DFT results

r2SCAN+rVV10 run on TlSmSe2 [R-3m], at 300 K finished: phononic part of the thermal conductivity = 1.5 W/mK, isotopically pure κph = 1.6 W/mK, κ_lat (grain size 100 nm) = 1.2 W/mK, lattice thermal diffusivity αL = 1.1 mm²/s, constant-volume heat capacity = 1.37 MJ/(m³ K), anharmonic linewidth/frequency (heat-capacity-weighted, %) = 2.5
r²SCAN run on monoclinic N1 O1 S2 Y3 [C2/m], at 300 K finished: lattice thermal conductivity κL in the a direction = 6.6 W/mK, κph ∥ b = 11 W/mK, c-axis lattice thermal conductivity = 5.2 W/mK
r²SCAN run on hexagonal Ag1 Au1 O4 Y2 [P-6m2], at 300 K finished: phononic part of the thermal conductivity = 13 W/mK, isotopically pure κph = 13 W/mK, κ_lat (grain size 100 nm) = 7.5 W/mK, lattice thermal diffusivity αL = 6.2 mm²/s, constant-volume heat capacity = 2.09 MJ/(m³ K), anharmonic linewidth/frequency (heat-capacity-weighted, %) = 1.6
r2SCAN+U run on monoclinic Cr4 F11 O1 [C2], at 600 K finished: lattice thermal conductivity κL in the a direction = 7.7 W/mK, κph ∥ b = 6.0 W/mK, c-axis lattice thermal conductivity = 5.6 W/mK
r2SCAN+U run on calcium ferrite (CaFe2O4), at 600 K finished: lattice thermal conductivity κL in the a direction = 3.2 W/mK, κph ∥ b = 5.3 W/mK, c-axis lattice thermal conductivity = 3.1 W/mK
r²SCAN run on orthorhombic Ba2 O7 Ta2 [Cmcm], at 300 K finished: phononic part of the thermal conductivity = 3.5 W/mK, isotopically pure κph = 3.5 W/mK, κ_lat (grain size 100 nm) = 2.8 W/mK, lattice thermal diffusivity αL = 1.5 mm²/s, constant-volume heat capacity = 2.24 MJ/(m³ K), anharmonic linewidth/frequency (heat-capacity-weighted, %) = 2.9
r²SCAN run on tetragonal Ba1 O5 Pr2 Zn1 [I4/mcm], at 300 K finished: lattice thermal conductivity κL in the a direction = 2.9 W/mK, κph ∥ b = 2.9 W/mK, c-axis lattice thermal conductivity = 3.1 W/mK
r²SCAN run on beta-zirconium monosilicide, at 600 K (remark: metallic, and in good metals electrons carry most of the heat; by r2SCAN, their part is 55 W/(m K) at 300 K; the lattice part leaves out scattering by electrons, so may be too high) finished: phononic part of the thermal conductivity = 17 W/mK, isotopically pure κph = 18 W/mK, κ_lat (grain size 100 nm) = 10 W/mK, lattice thermal diffusivity αL = 7.4 mm²/s, constant-volume heat capacity = 2.27 MJ/(m³ K), anharmonic linewidth/frequency (heat-capacity-weighted, %) = 0.75
r2SCAN+rVV10 run on hexagonal antiperovskite Ba3SbN, at 300 K finished: phononic part of the thermal conductivity = 1.5 W/mK, isotopically pure κph = 1.5 W/mK, κ_lat (grain size 100 nm) = 1.3 W/mK, lattice thermal diffusivity αL = 1.2 mm²/s, constant-volume heat capacity = 1.22 MJ/(m³ K), anharmonic linewidth/frequency (heat-capacity-weighted, %) = 4.5
r2SCAN+rVV10 run on cubic ordered InAs0.25P0.75 [P-43m], at 300 K finished: phononic part of the thermal conductivity = 42 W/mK, isotopically pure κph = 42 W/mK, κ_lat (grain size 100 nm) = 9.0 W/mK, lattice thermal diffusivity αL = 29 mm²/s, constant-volume heat capacity = 1.45 MJ/(m³ K), anharmonic linewidth/frequency (heat-capacity-weighted, %) = 0.63
r²SCAN run on CaScO(BO3) [Pnma], at 300 K finished: lattice thermal conductivity κL in the a direction = 2.5 W/mK, κph ∥ b = 4.2 W/mK, c-axis lattice thermal conductivity = 2.8 W/mK
r2SCAN+rVV10 run on rhombohedral Ga2 I6 Zr1 [R-3], at 300 K finished: phononic part of the thermal conductivity = 0.52 W/mK, isotopically pure κph = 0.52 W/mK, κ_lat (grain size 100 nm) = 0.45 W/mK, lattice thermal diffusivity αL = 0.48 mm²/s, constant-volume heat capacity = 1.08 MJ/(m³ K), anharmonic linewidth/frequency (heat-capacity-weighted, %) = 4.3
r²SCAN run on HfSnO4 [I41md], at 300 K finished: lattice thermal conductivity κL in the a direction = 18 W/mK, κph ∥ b = 18 W/mK, c-axis lattice thermal conductivity = 25 W/mK
r²SCAN run on hexagonal Ga1 O1 P1 Sr1 [P6_3mc], at 300 K finished: phononic part of the thermal conductivity = 11 W/mK, isotopically pure κph = 11 W/mK, κ_lat (grain size 100 nm) = 6.5 W/mK, lattice thermal diffusivity αL = 5.8 mm²/s, constant-volume heat capacity = 1.84 MJ/(m³ K), anharmonic linewidth/frequency (heat-capacity-weighted, %) = 0.98
r²SCAN run on half-Heusler YPdSb [F-43m], at 300 K finished: phononic part of the thermal conductivity = 7.1 W/mK, isotopically pure κph = 7.3 W/mK, κ_lat (grain size 100 nm) = 4.8 W/mK, lattice thermal diffusivity αL = 4.2 mm²/s, constant-volume heat capacity = 1.69 MJ/(m³ K), anharmonic linewidth/frequency (heat-capacity-weighted, %) = 0.64 [experiment: thermal conductivity = 2.4 W/(m K) (300 K, lattice part)]
r²SCAN run on orthorhombic Pd1 Pt1 S2 [Pmna], at 300 K finished: phononic part of the thermal conductivity = 41 W/mK, isotopically pure κph = 43 W/mK, κ_lat (grain size 100 nm) = 16 W/mK, lattice thermal diffusivity αL = 21 mm²/s, constant-volume heat capacity = 1.93 MJ/(m³ K), anharmonic linewidth/frequency (heat-capacity-weighted, %) = 0.31